formula  symmetry  case  method  remark  result  measured
triclinic C2H18CdN2O12S2  P-1  at 1 GPa  r2SCAN+D3(BJ)  -  mean atomic volume 8.4 Å3/atom  C2H18CdN2O12S2 (P-1) at ambient pressure: volume 9.09 Å³/atom (293 K, diffraction)
CsLu7S11  Cmce  -  PBEsol  -  mean atomic volume 24.4 Å3/atom  volume 25.13 Å³/atom (293 K, diffraction)
Hf2Pd  I4/mmm  -  r2SCAN  -  total e–ph coupling constant 0.36; percentage of the electron-phonon coupling constant λ from the three lowest branches 54 %; SC transition temperature (Tc) 0.00 K; T_c^aniso 0.15 K; phonon-enhanced Sommerfeld coefficient 5.4 mJ/(K² mol of formula units); spin-summed density of states at the Fermi energy 0.56 per eV per atom  -
monoclinic La2NiPtN  P2_1/m  -  r2SCAN  -  enthalpy of formation -1.04 eV per atom  -
orthorhombic CsYZnSe3  Cmcm  -  GW (G₀W₀@r2SCAN)  -  calculated minimum vertical gap between the valence and conduction bands 3.82 eV; renormalisation factor Z at the valence-band maximum 0.78; quasi-particle pole strength at the conduction band bottom 0.80; calculated E_g (with SOC) 3.72 eV; calculated direct gap E_g,dir with spin-orbit coupling included 3.73 eV  band gap 2.29 eV ((001) face, optical), band gap 2.41 eV ((010) face, optical)
monoclinic La2CoRu  P2_1/m  -  r2SCAN  -  La 5d orbital occupancy per atom 2.2; occupied La 5d band centre relative to E_F -1.81 eV; La 4f orbital occupancy per atom 0.2; occupied La 4f band centre relative to E_F -1.51 eV; Co 3d orbital occupancy per atom 7.7; occupied Co 3d band centre relative to E_F -2.29 eV  -
Y3Rh9Zn3Si2  P-62m  -  r2SCAN  -  unscreened Drude ħω_p 2.85 eV; lowest plasmon excitation energy 14.26 eV; plasmonic quality factor −ε_1/ε_2 at 633 nm 0.04; total solar absorptance of an opaque surface 42 %; daylight transmittance of a 10 nm film 25 %; width of the energy range where the principal components of Re ε differ in sign 0.00 eV  -
hexagonal GdCu2Zn3  P6/mmm  -  r2SCAN  -  N_5d(E_F) of Gd in states/(eV·Gd atom) 1.12; N_4f(E_F) of Gd in states/(eV·Gd atom) 0.045; N_3d(E_F) of Cu in states/(eV·Cu atom) 0.098; N_3d(E_F) of Zn in states/(eV·Zn atom) 0.010  -
hexagonal Zr6FePd2  P-62m  -  r2SCAN  -  volume-normalized absorption cross section of a small nanosphere in water (400–700 nm) 14 μm²/μm³; volume-normalized absorption cross section of a small nanosphere in water (700–1350 nm) 4.4 μm²/μm³  -
trigonal BiSnSbO6  P-31c  Al_Sn defect  r2SCAN with HSE06 band edges  further charges may be stable  unpaired electron count at charge 0 1; unpaired electron count at charge -1 0.00  -
tetragonal PtAuGa4  P4/mmm  -  r2SCAN  -  resistivity × MFP, worst axis 10.9 ×10⁻¹⁶ Ω m²  -
cubic NbN (100)/rhombohedral MoS2 (0001) interface  -  -  r2SCAN+rVV10  this method failed a lab check: work of separation  interface separation energy 0.89 J m⁻²  -
ScVB4  P6/mmm  -  r2SCAN  -  electric field gradient V_zz at Sc 1.85 ×10²¹ V/m²; EFG asymmetry (Sc) 0.00; absolute value of the nuclear quadrupole coupling constant of scandium 9.85 MHz; highest NQR transition frequency for Sc 2.11 MHz; electric field gradient V_zz at V -0.84 ×10²¹ V/m²; EFG asymmetry (V) 0.00  -
tetragonal Na3H2At  I4/mmm  (001)-plane biaxial strain: +1%  r2SCAN  -  static relative permittivity 10.6  -
monoclinic SiSe2  P2_1/c  -  r2SCAN+rVV10  -  m*_DOS,h 6.6 m₀; effective density of states for holes at T = 300 K 4.2e+20 per cm³; energy separation between the two highest valence bands 0.00 eV  -
BeCdSn2As4  I-42m  (110) surface, ending in half a plane of As over 2 Sn, from the bulk band edges  r2SCAN+rVV10  -  E_vac − E_CBM 4.51 eV  -
rhombohedral TlPaS3  R-3  -  r2SCAN+rVV10  -  E above hull 0.0 meV/atom; cohesive energy (E_coh) 5.08 eV per atom; density 5.97 g/cm^3; DFT+SOC formation energy -1.369 eV per atom  -
Fe3Pd3Pt2  Cmmm  -  r2SCAN  -  rigidity modulus 76.6 GPa; E-modulus 204 GPa; Poisson's ratio σ 0.33; density 12.8 g/cm^3; modulus of hydrostatic compression 199 GPa; universal anisotropy index (5G_V/G_R + K_V/K_R − 6) 0.61  -
rhombohedral AgTaCl6  R-3  (0001)-plane biaxial strain: -0.75%  PET-OMAD-S+D3(BJ) (machine-learned potential)  -  lowest ω_opt(Γ) (< 0 if imaginary) 56.86 cm^-1  -
scheelite-type ZrSiO4  -  Ag_Si defect, 1 in every 4 substituted  PBEsol  -  net magnetic moment of the simulation cell (spin only) 1 μ_B; largest atomic spin magnetic moment 0.269 μ_B  -
film of AlInAs2 (100) [zincblende (110)] on ZnAl2S4 (110)  -  -  r2SCAN+rVV10 with HSE06 band edges  -  valence band offset (AlInAs2 relative to ZnAl2S4) 2.11 eV; conduction band offset (AlInAs2 relative to ZnAl2S4) 0.0947 eV  -
Ge3Te4  R-3m  -  r2SCAN+rVV10  -  R at λ = 450 nm 59 %; R at λ = 550 nm 59 %; R at λ = 633 nm 51 %; R at λ = 650 nm 50 %  -
CsBa2BiO5  Immm  -  r2SCAN shifted to the HSE06 gap  -  long-wavelength refractive index 2.00; ε_∞ 3.98; refractive index at a wavelength of 589 nm 2.07; static electronic birefringence 0.067; birefringence value (Δn) at λ = 589 nm 0.075; V_d 17  -
monoclinic Ba2Ca2Au3  C2/m  -  r2SCAN  -  calculated E_g 0.00 eV  -
AgCuZrTe3  C2/m  -  r2SCAN with spin–orbit coupling  The undoped crystal's own electrons and holes change the coefficient by 10 μV/K or more up to 10¹⁸ per cm³ at 300 K, up to 10¹⁹ at 600 K and up to 10²⁰ at 900 K, and the second set's often at heavier doping and lower temperature too. Those values hang on the gap, and on giving electrons and holes the same relaxation time. r2SCAN usually makes a gap too narrow. HSE06 gives these bands a gap of 0.54 eV  conductivity-to-relaxation-time ratio (undoped, most conductive direction, 300 K) 0.033 ×10¹⁸ per Ω m s; conductivity-to-relaxation-time ratio (undoped, most conductive direction, 600 K) 1.1 ×10¹⁸ per Ω m s; conductivity-to-relaxation-time ratio (undoped, most conductive direction, 900 K) 4.0 ×10¹⁸ per Ω m s; undoped electrical conductivity normalised by relaxation time τ (second principal axis, 300 K) 0.0076 ×10¹⁸ per Ω m s; undoped electrical conductivity normalised by relaxation time τ (second principal axis, 600 K) 0.25 ×10¹⁸ per Ω m s; undoped electrical conductivity normalised by relaxation time τ (second principal axis, 900 K) 0.99 ×10¹⁸ per Ω m s  -
2H delafossite CuInO2  -  O_i defect  r2SCAN with HSE06 band edges  -  zero-phonon transition energy for electron capture by the q = +1 defect 1.09 eV; lattice reorganization energy λ (e⁻ capture, initial q = +1) 0.20 eV; emission peak energy for radiative electron capture in charge state +1 0.89 eV; 300 K emission peak width (FWHM) for capture of a CBM electron by the +1 charge state 0.24 eV  -
Ge/SiGe (Ge fraction 0.84375) heterojunction on a (001) Ge substrate  -  -  HSE06 with spin–orbit coupling  -  conduction band offset (Si0.15625Ge0.84375 relative to Ge) 0.028 eV; valence band offset (Ge relative to Si0.15625Ge0.84375) 0.100 eV; calculated band gap of Ge 0.716 eV; calculated band gap of Si0.15625Ge0.84375 0.844 eV  -
Na2LiNpCl8  P2/m  -  r2SCAN+rVV10  -  electron effective mass at 17° from the a axis 13 m₀; electron effective mass along [010] 20 m₀; electron effective mass along a direction 17° from the reciprocal axis c* 38 m₀  -
TaNb3Ni2  Amm2  -0.8% biaxial strain in the (100) plane  vdW-DF2  -  electronic density of states near the Fermi level (within about 0.2 eV) 0.827 states/eV per atom  -
Cu (111) contact to 1L TiS3  -  -  r2SCAN+rVV10 with HSE06 band edges  the sheet didn't stay whole; this method failed a lab check: a barrier's change between two contacts, against spectra  n-SBH 0.267 eV; p-SBH 0.848 eV  -
orthorhombic Ca2VO4Cl  Pbcm  Si_V defect  DD-RSH-CAM  further charges may be stable  acceptor ionization energy (0/1-) 1.69 eV; transition level ε(0/1-) measured down from the CBM 5.11 eV  -
orthorhombic YbB2O4  Pbcn  T = 300 K  r2SCAN  -  median phonon group velocity (heat-carrying modes, minimum-κ direction) 1.6 km/s; τ_median of heat carriers along the axis of smallest κ 11 ps  -